RhSbSe [P213], hole-type charge carriers by r2SCAN + SOC (remark: The undoped crystal's own electrons and holes change the coefficient by 10 μV/K or more up to 10¹⁹ per cm³ at 900 K, and the second set's often at heavier doping and lower temperature too. Those values hang on the gap, and on giving electrons and holes the same relaxation time. r2SCAN usually makes a gap too narrow. HSE06 gives these bands a gap of 1.13 eV) => Seebeck coefficient (1e+18 cm⁻³ doping, 300 K) 546 μV/K, Seebeck coefficient (1e+19 cm⁻³ doping, 300 K) 350 μV/K, Seebeck coefficient (1e+20 cm⁻³ doping, 300 K) 177 μV/K, Seebeck coefficient (1e+21 cm⁻³ doping, 300 K) 58 μV/K
CrFe2Mn [F-43m] by r2SCAN => unscreened free-carrier plasma energy ħω_p 3.53 eV, lowest plasmon energy ħω_pl 14.72 eV, localised surface plasmon Q factor (−ε1/ε2) for 633 nm light 0.16, solar absorptivity of the opaque material 39 %, visible transmittance T_vis at a film thickness of 10 nm 19 %, interband ε2 averaged over 800–2500 nm 42
WS2 [R3m] by HSE06+D3 => calculated bandgap energy 1.3 eV [experiment: optical gap = 2.07 eV (3R)]
AmBaKO6W [F-43m] by r2SCAN => calculated bandgap energy 0.3 eV
C7H4Br2O [P21/m] by HSE06+D3 => atomic volume 13 Å³ per atom [experiment: volume = 12.96 Å³/atom (123 K, diffraction)]
SSb2Sn2Te4 [P-3m1] by r2SCAN + SOC (remark: The undoped crystal's own electrons and holes change the coefficient by 10 μV/K or more up to 10¹⁸ per cm³ at 300 K, up to 10¹⁹ at 600 K and up to 10²⁰ at 900 K, and the second set's often at heavier doping and lower temperature too. Those values hang on the gap, and on giving electrons and holes the same relaxation time. r2SCAN usually makes a gap too narrow. HSE06 gives these bands a gap of 0.11 eV) => intrinsic a-axis conductivity per unit relaxation time (σa/τ) at T = 600 K 1.2 ×10¹⁸ per Ω m s, intrinsic a-axis conductivity per unit relaxation time (σa/τ) at T = 900 K 3.6 ×10¹⁸ per Ω m s, intrinsic electrical conductivity in the c direction divided by the relaxation time at 600 K 0.36 ×10¹⁸ per Ω m s
LaSbZn2 [P4/mmm] by r2SCAN => average DOS within approximately ±0.2 eV of the Fermi level 0.428 states/eV per atom, avg. Fermi velocity vF 6.220 10⁵ m/s
BaMg6Tl2 [P4/mmm] by r2SCAN => imaginary dielectric function ε2 (interband only) at 0.5 eV 65, imaginary dielectric function ε2 (interband only) at 0.75 eV 46, imaginary dielectric function ε2 (interband only) at 1 eV 31, imaginary dielectric function ε2 (interband only) at 1.25 eV 45, imaginary dielectric function ε2 (interband only) at 1.5 eV 29, imaginary dielectric function ε2 (interband only) at 2 eV 18
C9H11NOS [P-1] by r2SCAN+rVV10 => avg. Bader charge (C) 0.17 e, avg. Bader charge (H) 0.03 e, avg. Bader charge (O) -1.17 e, avg. Bader charge (N) -1.26 e, avg. Bader charge (S) 0.58 e
Mn4N3Zn [P63/mmc], O_{N} (site 1 of 2), 16.7% O doping by PBEsol+DMFT => largest screened d-shell local moment in the paramagnetic phase 4.590 Bohr magnetons, max. d-shell μ_inst 4.635 Bohr magnetons
CaO4Sc2 [Pnma] by r2SCAN => enthalpy of formation -3.7 eV per atom
GaN with an amorphous Ti0.8Al0.2O1.38N0.35 overlayer by dielectric-dependent PBE0 (remark: a learned potential made the glass) => calculated electronic band gap of the insulating layer 3.684 eV
Ti5Si3/O-terminated diamond(111) stack by r2SCAN => interfacial energy per unit area (γ_int) -5.30 J/m2
BiPdTeO6 [P-31c] by r2SCAN => average spin moment per Pd atom including induced moments 1 Bohr magnetons
In3Pt2Y3 [P-62m] by GAM (remark: doubtful) => average DOS within approximately ±0.2 eV of the Fermi level 0.566 states/eV per atom
FeNiPt4 [Cmmm] by r2SCAN => magnetic moment per atom 1.0 μB per atom